Formula & Space group & System & measured & Functional & Remark & Volume [Å3/atom] \\
\hline
Ca$_2$Pt$_2$Ge & Fdd2, orthorhombic & - & - & r²SCAN & - & 21 \\
Hf0.9Ti0.1S3 & P21/m & random alloy & - & r2SCAN+rVV10 & - & 20 \\
V$_4$Co$_2$Ir$_3$ & C2/m, monoclinic & - & - & r²SCAN & - & 13 \\
Ti$_4$Au$_4$C$_3$ & R$\bar{3}$m, rhombohedral & - & - & r²SCAN & - & 14 \\
BaZn & Pm$\bar{3}$m, cubic & - & - & r²SCAN & - & 34 \\
AlBr$_3$ & P2$_1$/c, monoclinic & - & volume 33.86 Å³/atom (diffraction) & PET-OMat (a learned potential that was trained on PBE), at its own relaxed structure and not DFT's & - & 47 \\
Hf$_2$OsIn$_3$ & P6$_3$/mmc, hexagonal & - & - & HISS & - & 20 \\
Ruddlesden-Popper Sr$_2$TiO$_4$ & I4/mmm, tetragonal & - & volume 13.58 Å³/atom (diffraction) & PET-MAD (a learned potential that was trained on r2SCAN), at its own relaxed structure and not DFT's & - & 14 \\
Y$_2$IrO$_5$ & P$\bar{1}$, triclinic & - & - & r²SCAN & - & 13 \\
Sc$_2$FeAl$_4$Si$_2$ & I4/mmm, tetragonal & - & - & r²SCAN & - & 17 \\
RbYZnSe$_3$ & Cmcm, orthorhombic & - & - & r2SCAN+rVV10 & - & 28 \\
SrMg2Bi2 & P-3m1 & - & - & HSE06 & - & 32 \\
AuGaGeSe$_4$ & I$\bar{4}$, tetragonal & - & - & r²SCAN & - & 25 \\
KNdW$_2$O$_8$ & C2/m, monoclinic & - & volume 13.91 Å³/atom (diffraction) & r²SCAN & - & 14 \\
NaSr$_4$B$_3$N$_6$ & Im$\bar{3}$m, cubic & - & volume 15.48 Å³/atom (diffraction) & r²SCAN & - & 15 \\
BaPd$_2$Si & Pmmn, orthorhombic & - & - & PBEsol & - & 22 \\
Zr$_3$RhAl$_3$Ge$_2$ & P$\bar{6}$2m, hexagonal & - & - & r²SCAN & - & 17 \\
Na$_2$BaGaAlO$_2$N$_2$ & P2/m, monoclinic & - & - & LDA & - & 13 \\
ordered TiSi$_{0.5}$Ge$_{0.5}$ & Pmmm, orthorhombic & - & - & LDA & - & 15 \\
CuAsS$_2$ & R$\bar{3}$, rhombohedral & - & - & r²SCAN & - & 21 \\
CsCa2Br5 & Immm & - & - & r2SCAN+rVV10 & - & 32 \\
WMoSe4 & Cmm2 & - & - & rev-vdW-DF2 & - & 21 \\
C$_{12}$H$_{10}$O$_2$S$_2$ & P2$_1$/c, monoclinic & - & - & r2SCAN+rVV10 & - & 10 \\
ordered SrMg$_{0.5}$Cd$_{1.5}$SbBi & Cm, monoclinic & - & - & PBEsol & - & 30 \\
SrRh$_2$Ga$_2$ & Fddd, orthorhombic & - & - & GAM & doubtful: it relaxed to a cell whose proportions differ from the given one's by over 8% & 21 \\
LiSnP & P6$_3$mc, hexagonal & - & - & r2SCAN+rVV10 & - & 22 \\
Cs3Nd2SmS6 & C2/m & - & - & r2SCAN+rVV10 & - & 31 \\
BaCu$_6$Ga$_6$ & P4/mbm, tetragonal & - & - & r²SCAN & - & 16 \\
FeSi-type RuSi & P2$_1$3, cubic & +1.5% isotropic strain within the (001) plane & - & HSE06 & - & 13 \\
NpTaO$_4$ & P2/c, monoclinic & - & - & r2SCAN+U & - & 13 \\
Y3AlC & Pm-3m & - & - & PBEsol & - & 23 \\
Na2SnZrSe2S2 & P2/m & - & - & PBEsol & - & 23 \\